Simulation summary

r²SCAN+rVV10 gives BeICl [Ima2] a signed distance to the hull of all other phases (positive above) of 31 meV atom⁻¹.
PBEsol gives cubic perovskite cesium calcium fluoride (remark: without LO-TO splitting) a maximum zone-center phonon frequency (no LO-TO splitting) of 362 cm⁻¹.
VASP (PBEsol with hybrid band edges) predicts that a crystal of MoS₂ with niobium doping of 10^20.55 per cm³, thermally annealed at 425 °C following 925 °C growth at anion share 0.7 under hydrogen at 10^−3.5 bar (remark: hydrogen from H2 or its compound with the anion, whichever gives it the lower chemical potential) has a decimal logarithm of the hole number density per cubic centimetre of 20.55, an acceptor depth of 0.177 eV and a supersaturation Δμ of 0.185 eV.
PBE gives KHf₂Se₄ [P2/m] a net magnetization of 0.00 μB per atom.
r2SCAN gives AlB2-type scandium diboride a lowest ω_opt(Γ) (< 0 if imaginary) of 418.6 cm⁻¹, a phonon-limited in-plane resistivity ρ_ab at 300 K of 8.473 uOhm cm, a phonon resistivity ρ_ph parallel to c at T = 300 K of 9.376 uOhm cm, an EPC constant λ of 0.320 and a mean free path l_e of conduction electrons at 300 K of 13.43 nm. Experimentally, it has a resistivity of 55 μΩ cm (293 K, approximate, read from a figure) and a resistivity of 15 μΩ cm (295 K).
r2SCAN gives Cs₃AgGe₄ [Pmmn] a formation energy per atom of -0.27 eV per atom.
PBE predicts that 2H-silicon carbide (under 3 GPa pressure) has a V/N of 10.4 Å³/atom. Measurements on SiC (P63mc) at ambient pressure find a volume of 10.34 Å³/atom (diffraction).
derived from perturbation theory for the dielectric response (r²SCAN) gives NaPb₂SbTe₄ [C2/m] a maximum principal refractive index n_max of 5.13 and a mean Born effective charge Z* of antimony of 7.80 e.
a learned potential, Reuss's bound at 300 K, on a structure that the potential relaxed and DFT didn't predicts that Cu₈P [I4/mmm] has a MLFF Reuss bound on the bulk modulus at T = 300 K of 135.1 GPa.
r2SCAN gives PrAgSb₂ [P4/nmm] a ρ of 7.79 g/cm^3, a signed distance to the hull of all other phases (positive above) of -66 meV atom⁻¹ and a density of states at the Fermi energy of 0.17 per eV per atom.
HSEsol gives KAg₃Te₂ [C2/m] a net magnetization of 0.00 μB per atom.
PET-MAD-S 1.6 (machine-learned potential) gives Ga2AlN3 [I-4m2] (+1% biaxial strain in the (001) plane, other dimensions held) a strain-induced change in total energy of 2.959 meV atom⁻¹ and a mean in-plane normal stress in the tension-positive convention of 4.207 GPa.
r²SCAN+rVV10 gives AuScO₂ [P6₃/mmc] a ρ of 8.33 g/cm^3, a signed distance to the hull of all other phases (positive above) of 28 meV atom⁻¹ and a cohesive energy E_c of 5.89 eV per atom.
r²SCAN+U predicts that Fe(BF4)F [C2/c] has a formation energy per atom of -2.85 eV per atom.
PBE gives AlBP₂ [P3m1] (uniaxially strained by -1.5% along [11̄00]) a strain-induced change in total energy of 2.089 meV atom⁻¹ and a σ (uniaxial, tension positive) of -2.758 GPa.
PBE predicts that zinc-blende gallium phosphide [F4̄3m] (remark: doubtful) has an effective mass of electrons of 0.10 mₑ. Experimentally, it has an electron mass of 0.25 m_e (n-type, cyclotron mass, B along [100], pulsed-field cyclotron resonance).
phonons alone in PBEsol, at 300 K predicts that LiNiGa₂ [Fm3̄m] has an electron mean free path λ (300 K) of 14.3 nm.
r2SCAN gives B2 CuY a ρ(300 K) of 18.4 uOhm cm.
PET-OMAD-S (machine-learned potential) gives InAlPSb [P3m1] (remark: without LO-TO splitting) a maximum zone-center phonon frequency (no LO-TO splitting) of 400 cm⁻¹.
r²SCAN+rVV10 predicts that MgInN [P4/nmm] has a signed distance to the hull of all other phases (positive above) of 41 meV atom⁻¹ and a density of states at the Fermi energy of 0.12 per eV per atom.
PBEsol predicts that sodium zinc antimonide (NaZnSb) [P4/nmm] ((001) in-plane biaxial strain of +1%) has a V/N of 24.1 Å³/atom. In the lab, unstrained NaZnSb (P4/nmm) shows a volume of 24.61 Å³/atom (diffraction).
r2SCAN gives LiPt₂Be [Fm3̄m] a ρ of 14.51 g/cm^3, a cohesive energy E_c of 4.91 eV per atom and a density of states at the Fermi energy of 0.22 per eV per atom.
HSE06 gives AlSiCN [P3m1] a calculated energy gap of 4.10 eV.
HSE06 gives Sr₃PBr₃ [Pm3̄m] a calculated energy gap of 2.28 eV.
r²SCAN+rVV10 gives Mg₂CdSb₂ [Cm] a formation energy per atom of -0.31 eV per atom.
r²SCAN+rVV10 predicts that SrGaCl [P-3m1] has a monolayer ionization potential of 4.30 eV, a work function difference ΔΦ between the two faces of a free-standing layer of 0.00 eV, a calculated E_g(monolayer) − E_g(bulk) of 0.00 eV and an isolated-layer net areal moment density m/A of 0 μB per nm².
r2SCAN gives SrGe2OF4 [I4/mmm] a V/N of 15.2 Å³/atom.
the RPA on formation and cohesion (on PBEsol's orbitals) predicts that Pt₂GeSi [Pmn2₁] has a RPA energy of formation ΔE_f of -0.55 eV per atom.
HSE06 with spin-orbit coupling predicts that Hg₂MoSe₂ [R3m] has a calculated energy gap of 0.26 eV.
r2SCAN gives Li₂CoCrS₄ [C2/m] a formation energy per atom of -1.07 eV per atom.
PBEsol gives In2AlN3 [P-3m1] (-2.4% uniaxial strain along [0001]) a mean transverse normal strain of 0.506 %.
PBEsol predicts that Cs₃KBr₄ [Pm3̄m] has an effective mass of electrons of 0.38 mₑ.